C15H22O2 (P21) by r²SCAN+rVV10 => electron band mass 8.10 m_0
chalcopyrite GaCuSe$_2$ by r²SCAN0 => computed bandgap energy 2.38 eV; vs experiment: band gap 1.7 eV (experimental value quoted from Samanta)
tetragonal Sc$_5$CS$_4$ (I4/mmm) by r2SCAN meta-GGA => unscreened intraband plasma energy 4.52 eV, smallest eigenvalue of the unscreened plasma frequency tensor 3.07 eV, lowest plasmon energy 11.85 eV, absorptance averaged over the solar spectrum in the opaque limit 51 %, T$_{lum}$ (film thickness 10 nm) 60 %, hyperbolic bandwidth 0.41 eV
rhombohedral In$_2$Rh$_7$Ba$_3$ (R$\bar{3}$m) by r2SCAN meta-GGA => unscreened intraband plasma energy 2.45 eV, smallest eigenvalue of the unscreened plasma frequency tensor 1.95 eV, lowest plasmon energy 11.24 eV, Q$_{LSP}$ (−ε′/ε″) at 633 nm 0.30, absorptance averaged over the solar spectrum in the opaque limit 40 %, T$_{lum}$ (film thickness 10 nm) 25 %
tetragonal CrWV$_4$ (P4/mmm) by BLYP => computed bandgap energy 0.00 eV
tetragonal AuPtY (I4mm) by r2SCAN meta-GGA => V$_{zz}$(Y) -0.16 ×10²¹ V/m², yttrium electric field gradient (EFG) asymmetry parameter 0.00
Mg2NiO3 (P-3m1), at 600 K by r²SCAN+U => cutoff frequency for 50% of the phonon heat transport 135 cm-1, cutoff frequency for 90% of the phonon heat transport 371 cm-1
MgCuP (Pnma), interstitial H by HSE06 hybrid DFT => (+1/0) level relative to the valence band maximum 0.49 eV, (+1/0) level's depth below the conduction band minimum 0.00 eV
tetragonal Al$_6$Ga$_2$Sr (P4/mmm) by r2SCAN meta-GGA => smallest gallium–gallium separation d$_{min}$ 2.62 angstrom, shortest Ga–Al bond length 2.64 angstrom, smallest aluminum–aluminum separation d$_{min}$ 2.84 angstrom, shortest Sr–Ga bond length 3.22 angstrom
trigonal Al$_2$NP (P3m1), pressurized to 3 GPa by r2SCAN meta-GGA => computed bandgap energy 0.00 eV
trigonal Zn$_3$Mg$_3$S$_4$Se$_2$ (P3m1) by r2SCAN meta-GGA => formation energy from the elements -1.27 eV atom⁻¹
YSe2 (P21/c), holes by HSE06 + SOC => max. power factor/τ (T = 300 K) 36 ×10¹⁰ W/(m K² s), max. power factor/τ (T = 600 K) 68 ×10¹⁰ W/(m K² s), max. power factor/τ (T = 900 K) 95 ×10¹⁰ W/(m K² s)
orthorhombic GaTeCl (Pnnm), Si substitutional on Ga by HSE06 hybrid DFT => (+1/0) level relative to the valence band maximum 2.20 eV, (+1/0) level's depth below the conduction band minimum 0.83 eV, (0/-1) level relative to the valence band maximum 2.41 eV, (0/-1) level's depth below the conduction band minimum 0.62 eV
SrSn4 (Imma) by r2SCAN meta-GGA => hyperbolic bandwidth 0.00 eV, average interband dielectric loss factor ε″ over the 800–2500 nm band 66
trigonal TiBr$_2$ (P$\bar{3}$m1) by SCAN (remark: in its own antiferromagnetic order) => net magnetic moment μ 0.00 Bohr magnetons per atom
tetragonal IrMoV$_{14}$ (P4/mmm) by r2SCAN meta-GGA => compression modulus 201 GPa
CePdGeH (P4/nmm) by r2SCAN meta-GGA => 4s-projected electron count per Ge site in the occupied bands 1.4, normalized first moment of the occupied Ge 4s projected density of states about E$_F$ -8.76 eV, 4p-projected electron count per Ge site in the occupied bands 2.8, normalized first moment of the occupied Ge 4p projected density of states about E$_F$ -2.76 eV, 1s-projected electron count per H site in the occupied bands 1.1, normalized first moment of the occupied H 1s projected density of states about E$_F$ -4.35 eV
monoclinic Pt$_4$Pd$_2$Ta (C2/m) by r2SCAN meta-GGA => V$_{zz}$(Ta) 6.59 ×10²¹ V/m², tantalum electric field gradient (EFG) asymmetry parameter 0.91, magnitude of e²qQ/h at the Ta site 505 MHz, Ta NQR frequency ν$_{NQR}$ (highest line) 98.5 MHz, V$_{zz}$(Pd) -3.68 ×10²¹ V/m², palladium electric field gradient (EFG) asymmetry parameter 0.94
L12 AlZr$_3$ by r2SCAN meta-GGA => net magnetic moment μ 0.00 Bohr magnetons per atom
monoclinic C$_8$H$_7$O$_2$RbTe (P2$_1$/c) by HSE06 hybrid DFT => computed bandgap energy 2.64 eV
tetragonal Al$_2$Ir$_2$Ni$_2$MnTi (P$\bar{4}$m2) by r2SCAN meta-GGA => unscreened intraband plasma energy 4.21 eV, smallest eigenvalue of the unscreened plasma frequency tensor 3.49 eV, lowest plasmon energy 19.23 eV, absorptance averaged over the solar spectrum in the opaque limit 46 %, T$_{lum}$ (film thickness 10 nm) 19 %, hyperbolic bandwidth 0.00 eV
Al(111) contact to single-layer SnSe by r²SCAN+rVV10 => rigid work of separation 0.608 J/m^2, interfacial separation d$_{int}$ 2.95 angstrom, work function Φ of the contact 4.12 eV, vacuum level with the sheet relative to that without it -0.0724 eV
CoHf3S6 (R-3) by r2SCAN meta-GGA => plasma energy 2.45 eV, rms band velocity at the Fermi level 3.76 ×10⁵ m/s, product of electrical resistivity ρ and carrier mean free path λ 33.1 ×10⁻¹⁶ Ω m², ħω_p,min 1.16 eV, maximum plasma frequency 2.89 eV, figure of merit ρλ along the optimal transport axis 24.2 ×10⁻¹⁶ Ω m²
tetragonal TlRb$_3$I$_4$ (I4/mmm) by r²SCAN+rVV10 shifted to the HSE06 gap => direct absorption onset at α = 1 μm⁻¹ 3.83 eV, computed absorption onset relative to the band gap 0.02 eV, direct absorption onset at α = 10 μm⁻¹ 4.05 eV, α$_{dir}$(589 nm) 0.00 per μm, ideal solar conversion efficiency of a 0.5 micron thick PV cell without phonon-assisted absorption 0.2 %
monoclinic AgCaP (P2$_1$/m) by r2SCAN meta-GGA => hole mass along the b-axis 0.077 m_0, hole mass along an axis tilted 4° from [10$\bar{1}$] 0.43 m_0, effective mass of holes at 26° to the bc-plane normal 0.73 m_0
YTe3 (P21/m) by r²SCAN+rVV10 => density ρ 6.01 g cm⁻³, formation energy with respect to competing phases 132 meV atom⁻¹, E$_{coh}$ per atom 3.92 eV atom⁻¹, DOS at the Fermi level 0.48 per eV per atom
trigonal Al$_9$CuTi$_2$ (P$\bar{3}$m1) by EAM (force field) (remark: without LO-TO splitting) => highest-frequency Γ mode without LO–TO splitting 304 cm-1
hexagonal Bi$_2$PdZr$_6$ (P$\bar{6}$2m) by r2SCAN meta-GGA => shear modulus G 58.5 GPa, tensile modulus 150 GPa, Poisson's ratio 0.28, density ρ 8.69 g cm⁻³, hydrostatic bulk modulus 113 GPa, universal anisotropy index (5G_V/G$_R$ + K$_V$/K$_R$ − 6) 0.13
rhombohedral Y$_8$C$_3$OSe$_3$ (R$\bar{3}$m) by r2SCAN meta-GGA => optical absorption per unit volume of a small spherical particle in water between 400 and 700 nm 15 μm²/μm³, optical absorption per unit volume of a small spherical particle in water between 700 and 1350 nm 12 μm²/μm³
Li2TmScSe4 (P2/m) by r2SCAN meta-GGA (remark: 4f levels left out) => formation energy relative to the convex hull 5 meV atom⁻¹, density ρ 5.24 g cm⁻³
rhombohedral BaTeO$_3$ (R$\bar{3}$) by HSE06 hybrid DFT => net magnetic moment μ 0.00 Bohr magnetons per atom
monoclinic Co$_2$Tb$_4$C$_3$ (P2/m) by r2SCAN meta-GGA => shortest Co–C bond length 1.81 angstrom, shortest Tb–C bond length 2.39 angstrom